DFT results

r²SCAN with HSE06 band edges gives interstitial Li in Li8N2Se [I41md] (in the growth that favours it most) a midgap formation energy of 0.52 eV.

r²SCAN+rVV10 predicts that Cs2KUS4 [P2/m] has a shortest U–S bond length of 2.53 Å, a shortest K–S bond length of 3.10 Å and a shortest Cs–S bond length of 3.36 Å.

LDA predicts that tetragonal Zr3Ir2Cu [P4/mmm, tetragonal] (same cell size and shape as Zr3Co2Cu) has a density of electronic states g(E) within roughly 0.2 eV on either side of the Fermi level of 0.730 states/eV per atom.

a learned potential predicts that Ge0.17Te0.83 glass has a mass density of 5.447 g/cm^3, an atomic number density ρ_0 of 27.740 atoms/nm³ and a mean coordination number of 2.558.

a thermal average over PBEsol's bands (fitted to HSE06's, with spin-orbit coupling) predicts that tetragonal Hg2CdZnS4 [I-42m, tetragonal] has a HSE06 conductivity effective mass of electrons of 0.139 m_e.

r2SCAN gives K2LuIrO6 [Fm-3m] a volume of 13.5 Å³/atom.

r2SCAN predicts that an orthorhombic YGe5(010) slab [Cmcm, orthorhombic] (remark: on (010), next to Ge) has a ΔE‡_diss from H2(g) (r²SCAN) of 1.266 eV, a r2SCAN energy of H2 fragments coadsorbed on neighboring sites of 0.66 eV and a H2 dissociation TS energy (r2SCAN) of 1.27 eV.

r²SCAN+U+rVV10 shifted to the HSE06 gap gives monoclinic InVF3 [C2/m, monoclinic] a computed energy difference ΔE (absorption onset minus band gap) of 0.14 eV, a threshold energy for direct absorption of 10 per micrometer of 3.89 eV, a direct absorption coefficient at 589 nm of 2.1 per μm and a limiting efficiency of a 0.5-micrometre-thick solar cell based on the direct absorption spectrum of 19.2 %.

HSE06 predicts that monoclinic TiSnTe6 [C2/m, monoclinic] has a computed bandgap energy of 0.65 eV.

r2SCAN predicts that trigonal LaIr2O6 [P-31m, trigonal] has a ρ of 8.38 g/cm^3, an energy relative to competing phases of 56 meV per atom and an atomisation energy per atom of 5.57 eV/atom.

PBEsol gives orthorhombic La2Mn2O3Te2 [Immm, orthorhombic] an incompressibility of 70 GPa.

r²SCAN+rVV10 with HSE06 band edges gives a copper-on-indium substitution in InP (indium monophosphide) (Δμ at the growth limit of lowest defect ΔH_f) (remark: further charges may be stable) a formation energy (charge 0, Fermi level at VBM) of 2.05 eV, a formation energy (charge -1, Fermi level at VBM) of 2.21 eV and a formation energy (charge -2, Fermi level at VBM) of 3.04 eV.

r²SCAN + SOC predicts that positive charge carriers (holes) in orthorhombic Ba2Ag2ZnO2Se2 [Cmce, orthorhombic] has a S (300 K, doping 1e+18 cm⁻³) of 498 uV/K, a S (300 K, doping 1e+19 cm⁻³) of 304 uV/K, a S (300 K, doping 1e+20 cm⁻³) of 138 uV/K and a S (300 K, doping 1e+21 cm⁻³) of 54 uV/K.

r²SCAN+rVV10 gives tetragonal KPdPS4 [P42/mnm, tetragonal] an rms atomic displacement of potassium per Cartesian direction at 298 K of 0.203 Å, an rms atomic displacement of palladium per Cartesian direction at 298 K of 0.156 Å, an rms atomic displacement of phosphorus per Cartesian direction at 298 K of 0.162 Å and an rms atomic displacement of sulfur per Cartesian direction at 298 K of 0.177 Å.

r2SCAN gives tetragonal TiVZn4 [P4/mmm, tetragonal] a DOS spin polarization at E_F of 0.0 %.

r2SCAN predicts that tetragonal Ni8Zn3GeSi12 [I-4m2, tetragonal] has a total magnetic moment per atom of 0.00 μ_B/atom.

When TiN (Fm-3m) is measured, the volume is 9.51 Å³/atom (diffraction) and the formation enthalpy is -338 kJ/mol (rock-salt (B1), 293 K). LDA gives rock-salt TiN [Fm-3m] (compare: elements) a DFT-LDA atomic volume of 9.07 Å³/atom and a LDA formation energy of -2.147 eV/atom.

r2SCAN gives an orthorhombic HfPd2Cu(100) slab [Pmmn, orthorhombic] (film thickness 6.8 Å) a density of electronic states g(E) within roughly 0.2 eV on either side of the Fermi level of 0.300 states/eV per atom.

r²SCAN+rVV10 with HSE06 band edges gives Se on Sn's site in α-SnSe [Pnma] (remark: further charges may be stable) a ZPL position for hole capture by a center of charge -2 of 0.56 eV, a relaxation energy for hole capture in charge state -2 of 0.12 eV, a PL peak position for radiative hole capture by the -2 charge state of 0.44 eV and an emission linewidth at 300 K for hole capture by the -2 charge state of 0.18 eV.

PBEsol predicts that monoclinic Sc2InGaN4 [P2/m, monoclinic] has a θ_D^el of 610.5 K.

r²SCAN+U predicts that Ca2BiFeO6 [C2/m] has a B/G ratio of 2.27, a v_l of 6.41 km/s, a shear-wave speed c_s of 3.37 km/s, a v_m of 3.77 km/s, a Θ_D of 484 K and a minimum lattice thermal conductivity of 1.4 W/(m·K).

r²SCAN+rVV10 gives orthorhombic Hg2CdTe2S [Cmc21, orthorhombic] a pressure coefficient of the highest-frequency mode of 10.0 cm-1/GPa, a mode gamma of the highest-energy phonon of 1.77, a minimum mode Grüneisen parameter γ_min (ω ≥ 50 cm-1) of 1.2 and a K_0 of 48 GPa.

r2SCAN gives tetragonal Mg2Ir5AlP2 [P4/mbm, tetragonal] a bare conduction-electron plasma energy E_p of 5.10 eV, an unscreened plasma energy (minimum over polarisation directions) of 2.92 eV, a lowest bulk plasmon energy of 21.23 eV, an opaque-surface solar absorptance α_sol of 42 % and a width of the energy range where the principal components of Re ε differ in sign of 0.00 eV.

r2SCAN gives trigonal YHf2N3 [P-3m1, trigonal] an ω_p of 6.8 eV, an rms electron speed at E_F of 0.95 ×10⁶ m/s, an electron–phonon coupling-weighted log-average phonon energy ħω_log of 29 meV, a ħω̄_2 of 40 meV, an EPC constant λ × second moment of the phonon energy ⟨ω²⟩ of 970 meV² and a median phonon energy weighted by α²F(ω)/ω of 24 meV.